Calculated properties

When DyMoO4Br (P-1) is calculated with r²SCAN, the strongest infrared line is 739 cm-1, the strongest infrared line's intensity is 1407 km/mol, the total infrared intensity is 5574 km/mol and the highest polar longitudinal frequency is 980 cm-1.
When TiRu2O6 (P42/mnm) is calculated with r2SCAN+U, the bulk modulus is 257 GPa.
We ran AM05 on cubic calcium metasilicate perovskite and found that its volume is 9.2 Å³ per atom. Measurements on CaSiO3 (P-1) find a volume of 12.56 Å³/atom (diffraction).
When Rb2ZnPu3O12 (P-1) is calculated with r2SCAN+U, the volume is 17.1 Å³ per atom.
When NaCoRuCl6 (C2) is calculated with r2SCAN+U, the isochoric specific heat at 298 K is 0.528 J/(g K).
When Rb3KTh2Se6 (C2/m) is calculated with r2SCAN+rVV10, the volume is 33.9 Å³ per atom.
We ran r2SCAN with HSE06 band edges on Cu2CdGeTe2S2 (C2) and found that its p type limit above valence band is 0.01 eV and its n type limit below conduction band is 0.39 eV.
When Ba2AlZrS5 (Cmc21) is calculated with r2SCAN+rVV10 (remark: has imaginary modes; without LO-TO splitting), the highest zone-center phonon is 504 cm⁻¹.
We ran GGA-PBEsol on Ti2Rh8Zn3InGa2 (I4/mmm) and found that its formation energy is -0.68 eV per atom.
We ran PBEsol+DMFT on Co2Pt2NiAl (C2/m) (ε_[001] = -1.5%, uniaxial) and found that its largest lasting moment of a d shell in the paramagnet is 0.958 μB, its largest instantaneous moment of a d shell is 1.643 μB and its mass enhancement of the quasiparticles is 2.249.
When Zr3Se2 (I4/mmm) (under an applied pressure of 3 GPa) is calculated with r2SCAN+D3(BJ)-ATM, the volume is 20.7 Å³ per atom.
When CdIn4As4Se (R3m) is calculated with HSE, the lattice thermal conductivity along a at 300 K by the Boltzmann equation in HSE06 is 11.68 W/(m K), the lattice thermal conductivity along b at 300 K by the Boltzmann equation in HSE06 is 11.68 W/(m K), the lattice thermal conductivity along c at 300 K by the Boltzmann equation in HSE06 is 8.73 W/(m K), the free path beyond which half of the heat is carried at 300 K by the Boltzmann equation in HSE06 is 237.4 nm, the mean lattice thermal conductivity with one isotope of each element at 300 K by the Boltzmann equation in HSE06 is 10.78 W/(m K) and the share of the heat-carrying phonons' scattering that is by four-phonon collisions at 300 K by the Boltzmann equation in HSE06 is 18.0 %.
When indium antimonate (P21/c) is calculated with r²SCAN, the electron effective mass is 0.24 electron masses.
When C4N4Te (P212121) is calculated with DD-RSH-CAM with spin-orbit coupling, the calculated excess of the least direct gap over the band gap by DD-RSH-CAM is 0.00 eV.
When potassium hexachloromanganate(II) (Im-3m) is calculated with r2SCAN+U+rVV10, the energy above hull is 65 meV/atom and the density is 2.07 g/cm³. As measured, K4MnCl6 (chloromanganokalite, R-3c) has a density of 2.3 g/cm³.
When SmCo3B2 (P6/mmm) is calculated with r²SCAN, the plasma frequency is 3.08 eV, the rms Fermi velocity is 3.34 ×10⁵ m/s, the resistivity times mean free path is 19.1 ×10⁻¹⁶ Ω m², the lowest plasma frequency is 2.20 eV, the highest plasma frequency is 4.33 eV and the resistivity times mean free path along best axis is 9.95 ×10⁻¹⁶ Ω m².
We ran r²SCAN on BaMgAg2In2 (P-3m1) and found that its elastic constant (C11) is 91.1 GPa, its elastic constant (C12) is 42.8 GPa, its elastic constant (C13) is 23.0 GPa, its elastic constant (C33) is 71.1 GPa, its elastic constant (C44) is 17.3 GPa and its elastic constant (C14) is 5.3 GPa.
We ran r2SCAN+U on Na2InPuI6 (R3) and found that its energy above hull is 23 meV/atom and its density is 4.57 g/cm³.
When Sr3Ga2Se6 (I4/mmm) is calculated with vdW-DF, the volume is 30.1 Å³ per atom.
When CB electrons in hafnium diarsenide (Pnma) is calculated with r2SCAN+SOC (remark: The undoped crystal's own electrons and holes change the coefficient by 10 μV/K or more up to 10²¹ per cm³ at 300 K, up to 10²¹ at 600 K and up to 10²¹ at 900 K, and the second set's often at heavier doping and lower temperature too. Those values hang on the overlap, and on giving electrons and holes the same relaxation time. r2SCAN can close a real gap), the Seebeck coefficient at 300 K (doping 1e+18 per cm³) is -13 μV/K, the Seebeck coefficient at 300 K (doping 1e+19 per cm³) is -13 μV/K, the Seebeck coefficient at 300 K (doping 1e+20 per cm³) is -16 μV/K and the Seebeck coefficient at 300 K (doping 1e+21 per cm³) is -21 μV/K.
We ran MACE-MPA-0 (machine-learned potential) on Co4Fe (R-3m) and found that its volume is 11.2 Å³ per atom.
When ordered Ge0.5Si1.5C3 (Cm) (under an applied pressure of 10 GPa) is calculated with r²SCAN, the lowest optical phonon at the zone centre (negative if imaginary) is 160.6 cm⁻¹.
We ran r²SCAN on Pu2TcAu (P4/mmm) and found that its electrons per atom (filled shells, Au 5d) is 9.6 and its band centre from the Fermi level (filled shells, Au 5d) is -4.79 eV.
When Ba2PtO4 (Pbam) is calculated with HSE, the volume is 16.0 Å³ per atom.
We ran r2SCAN+rVV10 shifted to the HSE06 gap on KZnSb (P63/mmc) and found that its calculated onset above band gap is 0.02 eV, its onset of direct absorption at 10 per μm is 1.65 eV, its direct absorption at 589 nm is 11 per μm and its efficiency of an ideal solar cell 0.5 μm thick by direct absorption is 32.2 %.
We ran r²SCAN on Pd4AuIn3 (P4/mmm) and found that its interband ε2 (0.5 eV) is 85, its interband ε2 (0.75 eV) is 26, its interband ε2 (1 eV) is 12, its interband ε2 (1.25 eV) is 6.0, its interband ε2 (1.5 eV) is 3.8 and its interband ε2 (2 eV) is 5.3.
When bridgmanite (MgSiO3) (Pnma) (at 600 K) is calculated with r²SCAN, the frequency below which heat is carried (50%) is 134 cm-1 and the frequency below which heat is carried (90%) is 502 cm-1.
When silicon tetraboride (Cmc21) is calculated with r2SCAN+rVV10, the volume is 9.4 Å³ per atom.
We ran GGA-PBEsol on ordered Cs0.25Rb0.75Hg (P1) and found that its formation energy is -0.21 eV per atom.
We ran r²SCAN on Hf2FeCo (Fm-3m) and found that its permittivity at 633 nm (ε1) is 12 and its permittivity at 633 nm (ε2) is 17.
When Rh2PtAl (Cmmm) is calculated with r²SCAN, the colour CIELAB (L*) is 85, the colour CIELAB (a*) is 0.00, the colour CIELAB (b*) is 7 and the colour CIELAB (C*) is 7.
When YAgZn (C2/m) is calculated with r²SCAN, the nearest neighbours (Zn–Zn) is 2.52 Å, the nearest neighbours (Ag–Zn) is 2.63 Å and the nearest neighbours (Y–Ag) is 2.99 Å.